Formula	Space group	System	experimental value	Method	Remark	Result
Na2CdTeS	P3m1	-	-	r²SCAN+rVV10 shifted to the HSE06 gap	-	calculated onset above band gap 0.03 eV; onset of direct absorption at 10 per μm 3.17 eV; direct absorption at 589 nm 0.00 per μm; efficiency of an ideal solar cell 0.5 μm thick by direct absorption 16.1 %
Ca2AsP	P-6m2	-	-	r²SCAN+rVV10	-	mean Bader charge (Ca) 1.42 e; mean Bader charge (As) -1.42 e; mean Bader charge (P) -1.42 e
Sb₂Se₂Te	R3m, rhombohedral	-	volume = 28.79 Å³/atom (diffraction)	r²SCAN+rVV10	-	volume 28.9 Å³ per atom
CuNi₄Co	P4/mmm, tetragonal	-	-	r2SCAN	-	mean Bader basin volume (Co) 10.4 Å³; mean Bader basin volume (Ni) 10.7 Å³; mean Bader basin volume (Cu) 10.7 Å³
tetragonal BiOCl	-	-	-	r²SCAN+rVV10	-	mean on site force constant (Bi) 160 N/m; mean on site force constant (O) 151 N/m; mean on site force constant (Cl) 53 N/m
TlSbF₆	R3̄m, rhombohedral	-	-	r2SCAN	-	field gradient Vzz (Tl) 2.91 ×10²¹ V/m²; field gradient's asymmetry (Tl) 0.00; field gradient Vzz (Sb) -1.61 ×10²¹ V/m²; field gradient's asymmetry (Sb) 0.00; quadrupole coupling size (Sb) 21.2 MHz; highest NQR line (Sb) 6.35 MHz
AlZnMg	P31m, trigonal	-	-	r2SCAN	-	density of states within about 0.4 eV of the Fermi level 0.310 states/eV per atom
CuTiSiP	P4/nmm, tetragonal	-	-	r2SCAN	-	reflectance (450 nm) 48 %; reflectance (550 nm) 49 %; reflectance (633 nm) 50 %; reflectance (650 nm) 51 %
SrLi₂GeO₂S₂	C2, monoclinic	-	-	r²SCAN + spin-orbit coupling	-	valence spin splitting 14 meV; conduction spin splitting 0.00 meV
CuYSrSe₂S(011)	Cmcm, orthorhombic	terminated by Cu over Se, from the bulk band edges	-	r2SCAN	-	surface ionization energy 5.45 eV
PtCo₃Se₈	C2/m, monoclinic	-	-	r²SCAN+rVV10	-	resistivity times mean free path along worst axis 26.2 ×10⁻¹⁶ Ω m²
BaGe₂As₂	P4₂mc, tetragonal	substitutional Si on the As site	-	r²SCAN+rVV10 with HSE06 band edges	-	transition level above valence band (0/-1) 0.11 eV; transition level below conduction band (0/-1) 0.59 eV
Ti4AlC2Se	P-6m2	-	-	r2SCAN	-	wavelength (dip in reflectance) 410 nm; reflectance (dip in reflectance) 40 %
Zn₂Au₂Sr	I4/mmm, tetragonal	-	-	r2SCAN	-	unscreened plasma energy of free electrons 5.94 eV; least unscreened plasma energy over polarisations 4.97 eV; lowest plasmon 10.13 eV; plasmonic quality −ε1/ε2 at 633 nm 1.0; sunlight absorbed by an opaque piece 28 %; daylight through a 10 nm film 28 %
V₂O₃	P1̄, triclinic	-	-	r²SCAN+U	-	vibrational free energy (50 K) 71 meV/atom; vibrational free energy (100 K) 71 meV/atom; vibrational free energy (200 K) 65 meV/atom; vibrational free energy (298 K) 52 meV/atom; vibrational free energy (600 K) -23 meV/atom; vibrational free energy (1000 K) -177 meV/atom
Ni₅CoSi₄	P2₁/m, monoclinic	-	-	r2SCAN	-	density 6.70 g/cm³; energy above competing phases 73 meV/atom; cohesive energy 5.10 eV/atom; states at Fermi level 0.50 per eV per atom
IrNiMnNb	Pmmm, orthorhombic	-	-	r2SCAN	-	states at the Fermi level per eV per atom of its element (Nb 4d) 0.62; states at the Fermi level per eV per atom of its element (Mn 3d) 0.80; states at the Fermi level per eV per atom of its element (Ni 3d) 0.37; states at the Fermi level per eV per atom of its element (Ir 5d) 0.29
Al₆WNbHf₄	C2/m, monoclinic	-	-	r2SCAN	-	density 9.054 g/cm³; mean distance to the nearest neighbour 2.855 Å; lattice constant a 8.305 Å; lattice constant b 8.348 Å; lattice constant c 6.442 Å; β of the conventional cell 108.8 °
K4EuGe2Se6	C2	-	-	r²SCAN+rVV10	-	quadrupole coupling size (Ge) 26.3 MHz; highest NQR line (Ge) 4.37 MHz
chalcopyrite CdSiSb₂	-	-	-	r2SCAN	-	band gap's slope at 300 K (by thermal expansion) -0.23 meV/K; band gap's zero point shift (by thermal expansion) -30 meV; band gap's shift at 300 K (by thermal expansion) -79 meV
Ca2GaMoO6	P21/c	-	-	r²SCAN+U	-	electrons per atom (filled shells, O 2p) 5.1; band centre from the valence band top (filled shells, O 2p) -3.62 eV
SnTiSe₄	P2/m, monoclinic	-	-	r²SCAN+rVV10	has imaginary modes; without LO-TO splitting	highest zone-center phonon frequency 275 cm⁻¹
OsAcH₅	Cmcm, orthorhombic	-	-	r2SCAN	-	energy above hull 0.0 meV/atom; cohesive energy 3.85 eV/atom; density 9.27 g/cm³; formation energy with spin-orbit coupling -0.511 eV/atom
MgAl2S4	Fd-3m	-	-	r2SCAN	-	field gradient's asymmetry (S) 0.00; quadrupole coupling size (S) 2.77 MHz; highest NQR line (S) 1.39 MHz
B:H glass (20 at.% H, 1.748 g/cc)	-	-	-	r²SCAN+rVV10	a learned potential made the glass; the alloy has partly unmixed; this method failed its lab check; its conductivities tend to be low	Allen-Feldman thermal conductivity (100 K) 0.313 W/(m K); Allen-Feldman thermal conductivity (150 K) 0.483 W/(m K); Allen-Feldman thermal conductivity (200 K) 0.630 W/(m K); Allen-Feldman thermal conductivity (250 K) 0.750 W/(m K); Allen-Feldman thermal conductivity (400 K) 0.977 W/(m K); Allen-Feldman thermal conductivity (500 K) 1.06 W/(m K)
Cu₉YCa₂	P6₃/mmc, hexagonal	-	-	r2SCAN	-	colour CIELAB (L*) 83; colour CIELAB (a*) 1; colour CIELAB (b*) 8; colour CIELAB (C*) 8
RhCa₂Ba	Cmcm, orthorhombic	-	-	r2SCAN	-	field gradient Vzz (Ba) -2.92 ×10²¹ V/m²; field gradient's asymmetry (Ba) 0.80; quadrupole coupling size (Ba) 16.6 MHz; highest NQR line (Ba) 9.17 MHz; field gradient Vzz (Ca) 1.61 ×10²¹ V/m²; field gradient's asymmetry (Ca) 0.04
SnIn₂MgN₄	Pmm2, orthorhombic	-	-	vdW-DF3-opt1	doubtful: it includes the strain energy of another functional's geometry	formation energy -0.19 eV per atom
Ag₂SrF₈	I422, tetragonal	negative charge carriers (e⁻)	-	HSE06 + spin-orbit coupling	-	highest power factor over relaxation time (300 K) 11 ×10¹⁰ W/(m K² s); highest power factor over relaxation time (600 K) 12 ×10¹⁰ W/(m K² s); highest power factor over relaxation time (900 K) 10 ×10¹⁰ W/(m K² s)
TiCa₅N₄F₂	Amm2, orthorhombic	-	-	r2SCAN	signs depend on the cell's orientation	Pockels coefficient (r23) 4.70 pm/V; Pockels coefficient (r42) 4.26 pm/V; Pockels coefficient (r33) -2.71 pm/V; Pockels coefficient (r51) -2.53 pm/V; Pockels coefficient (r13) -1.67 pm/V
wurtzite-derived Mg₂PN₃	-	-	-	HSE06+BSE	-	binding energy of the lowest direct exciton 0.586 eV; refractive index at 589 nm with excitons 2.121
Sn₆Au₅Ag	C2/m, monoclinic	-	-	r2SCAN	-	nearest neighbours (Au–Sn) 2.82 Å; nearest neighbours (Ag–Sn) 2.92 Å